Simulation summary

| Formula | Space group | Case | Functional | Remark | Result | measured |
|---|---|---|---|---|---|---|
| Rh<sub>3</sub>YB<sub>2</sub> | P6/mmm, No. 191 | - | DFT-r2SCAN | - | formation energy from the elements -0.77 eV atom⁻¹ | - |
| ordered Ta<sub>0.5</sub>Nb<sub>0.5</sub>S<sub>2</sub> | P-6m2, No. 187 | - | rev-vdW-DF2 | - | mass density 5.84 g/cm³; density of states at the Fermi level 0.87 per eV per atom | - |
| GaAlF4 | P4/mmm | - | DFT-HSE06 | - | computed E<sub>gap</sub> 4.99 eV | - |
| CuZn | Pmma, No. 51 | - | DFT-PBEsol | - | DOS within ~0.2 eV of E<sub>F</sub> 0.254 states/eV per atom; mean Fermi velocity ⟨v<sub>F</sub>⟩ 11.53 10⁵ m/s; intraband plasma frequency ω<sub>p</sub> (isotropic average) 9.405 eV; product of resistivity and electron mean free path, averaged over directions 7.108 10⁻¹⁶ Ω m² | - |
| Mg2SnS4 | Pnma | - | HSEsol | - | formation energy from the elements -1.12 eV atom⁻¹ | - |
| CoLi<sub>2</sub>OS | Pmma, No. 51 | - | DFT-r2SCAN | - | computed minimum direct band gap 0.89 eV | - |
| metallic silver (Ag) | - | - | DFT-PBE | - | mean Fermi velocity ⟨v<sub>F</sub>⟩ 14.16 10⁵ m/s | - |
| NaMnNO4 | Pnma | - | DFT-r2SCAN | - | largest on-site spin moment 4.540 Bohr magnetons | - |
| LiNbO3 | Cm | - | DFT-HSE06 | - | computed E<sub>gap</sub> 3.50 eV | LiNbO3 (R3c): band gap 4.0 eV (approximate) |
| beta-HgS | F-43m | - | PET-OMAD-S (machine-learned potential) | - | shear modulus (VRH average) 14.14 GPa; Young's modulus E in the Hill approximation 39.26 GPa; elastic modulus C<sub>11</sub> 67.61 GPa; elastic modulus C<sub>12</sub> 53.82 GPa; elastic modulus C<sub>44</sub> 22.79 GPa; Poisson's ratio (Voigt–Reuss–Hill average) 0.388 | C11 81.3 GPa (β, 300 K), C12 62.2 GPa (β, 300 K), C44 26.4 GPa (β, 300 K) |
| Cd<sub>3</sub>K<sub>2</sub>Te<sub>4</sub> | Ibam, No. 72 | - | r2SCAN+rVV10 | - | total magnetic moment per atom 0.00 μB/atom | - |
| lithium zinc nitride (LiZnN) | F-43m, No. 216 | - | PET-OMAD-S (machine-learned potential) | - | shear modulus (VRH average) 92.34 GPa; Young's modulus E in the Hill approximation 221.6 GPa; elastic modulus C<sub>11</sub> 285.3 GPa; elastic modulus C<sub>12</sub> 41.92 GPa; elastic modulus C<sub>44</sub> 76.69 GPa; highest Γ-point phonon frequency of the simulation cell 534.2 1/cm | - |
| HgAgAc<sub>2</sub> | Fm-3m, No. 225 | - | DFT-r2SCAN | - | total magnetic moment per atom 0.00 μB/atom | - |
| AlIn<sub>2</sub>N<sub>3</sub> | P-3m1, No. 164 | - | DFT-PBEsol | - | lowest zone-center optical phonon frequency (negative if imaginary) 113.7 1/cm; average lattice thermal conductivity at 300 K 7.497 W/m-K; lattice thermal conductivity κ<sub>⊥</sub> (normal to c) at 300 K 7.242 W/m-K; κ<sub>L</sub> along the c axis at 300 K 8.008 W/m-K; lattice thermal conductivity (κ<sub>xx</sub> + κ<sub>yy</sub> + κ<sub>zz</sub>)/3 at 300 K with one isotope per element 7.502 W/m-K | - |
| MnCu<sub>2</sub>Br<sub>4</sub> | I-42m, No. 121 | - | r2SCAN+U+rVV10 | - | mass density 4.71 g/cm³; E<sub>hull</sub> (compound itself excluded from the hull) 65 meV atom⁻¹ | - |
| Rb2Zn3SiP4 | C222 | - | LAK | - | total magnetic moment per atom 0.00 μB/atom | - |
| Cu<sub>2</sub>SiS<sub>3</sub> | Imm2, No. 44 | - | DFT-r2SCAN | - | mass density 3.99 g/cm³; E<sub>hull</sub> (compound itself excluded from the hull) 17 meV atom⁻¹; atomisation energy per atom 4.09 eV atom⁻¹ | Cu2SiS3 (hexagonal (wurtzite), P63mc): density 3.81 g/cm³ (experimental, not X-ray) |
| Ga<sub>5</sub>CoTi | P4/nmm, No. 129 | - | DFT-r2SCAN | the magnetic order is undecided | largest site-resolved magnetic moment 0.35 Bohr magnetons; μ_0M_s 0.00 T; absolute DOS spin polarization at E<sub>F</sub> 0.0 %; min(E<sub>non</sub>-FM) − E<sub>FM</sub> -1 meV per magnetic atom | - |
| RuAl with 6% Au for Ru | - | - | PBE | - | slip-plane APB energy 930 mJ/m²; cross-slip plane antiphase boundary energy 1162 mJ/m²; relative lattice constant change Δa/a due to the solute 0.495 % | - |
| CdPd<sub>2</sub>Ca<sub>2</sub> | Immm, No. 71 | - | r2SCAN, from the optical spectrum | - | Drude plasma energy ħω_p 5.20 eV | - |
| NaO<sub>3</sub>Br | R3m, No. 160 | - | DFT-r2SCAN | doubtful | formation energy from the elements -0.61 eV atom⁻¹ | NaO3Br (P213): formation enthalpy -334.1 kJ/mol, or -0.6925 eV/atom (298.15 K, National Bureau of Standards evaluation of thermochemical measurements) |
| Mo<sub>2</sub>Hf | Fd-3m, No. 227 | - | PET-OMAD-S (machine-learned potential) | - | B<sub>0</sub> 183 GPa | - |
| strontium mononitride (SrN) | C2/m, No. 12 | - | r2SCAN+rVV10 | - | largest site-resolved magnetic moment 0.24 Bohr magnetons; μ_0M_s 0.00 T; min(E<sub>non</sub>-FM) − E<sub>FM</sub> -66 meV per magnetic atom | - |
| AlBN<sub>2</sub> | Pmm2, No. 25 | - | rev-vdW-DF2 | - | formation energy from the elements -0.94 eV atom⁻¹ | - |
| Be<sub>2</sub>CuBS<sub>4</sub> | I-42m, No. 121 | temperature: 300 | Boltzmann equation in PET-MAD, on a structure that the potential relaxed and DFT didn't | - | MLIP-BTE ⟨κ<sub>lat</sub>⟩ at 300 K 16.34 W/m-K; MLIP-BTE lattice thermal conductivity κ<sub>L</sub> in the best-conducting direction at 300 K 17.26 W/m-K; lowest principal lattice thermal conductivity (LTC) at 300 K from a phonon BTE calculation with a machine learning potential (MLP) 14.5 W/m-K; anisotropy factor κ<sub>lat</sub>(max)/κ<sub>lat</sub>(min) at T = 300 K from the BTE with MLIP force constants 1.19; mean phonon thermal conductivity κ<sub>ph</sub> at 300 K for isotopically pure material (Boltzmann transport, machine-learned force field) 16.66 W/m-K; mean frequency-normalised phonon linewidth at 300 K from MLIP-based Boltzmann transport 0.9 % | - |
| OsLi<sub>2</sub>O<sub>5</sub> | R32, No. 155 | - | r2SCAN+rVV10 | - | volume 13.8 Å^3/atom | - |
| gallium mononitride (GaN) | - | -0.75% (0001) biaxial strain | GFN1-xTB (tight binding) | - | energy difference ΔE with respect to the unstrained lattice 0.987 meV atom⁻¹; half-trace of the in-plane stress tensor (compression negative) -1.647 GPa | - |
| KZnAs | P63/mmc | - | r2SCAN+rVV10 with independent particles and HSE06's gap, where absorption reaches 1 per μm | - | photon energy at α = 1 × 10⁴ cm⁻¹ 1.26 eV | - |
| AgNaSb<sub>2</sub>O<sub>6</sub> | R3, No. 146 | - | DFT-HSE06 | - | computed E<sub>gap</sub> 2.52 eV | - |
| TaTiInO<sub>6</sub> | P2<sub>1</sub>/c, No. 14 | - | derived from HSE06 and from r2SCAN's bands fitted to HSE06's (with spin-orbit coupling) | - | computed SOC-corrected band gap 5.03 eV | - |
| BiSrLi | Pnma, No. 62 | - | HSEsol | - | volume 28.0 Å^3/atom | - |
| CoCuKF<sub>7</sub> | P2<sub>1</sub>, No. 4 | - | r2SCAN+U | - | mass density 3.72 g/cm³; E<sub>hull</sub> (compound itself excluded from the hull) 15 meV atom⁻¹ | - |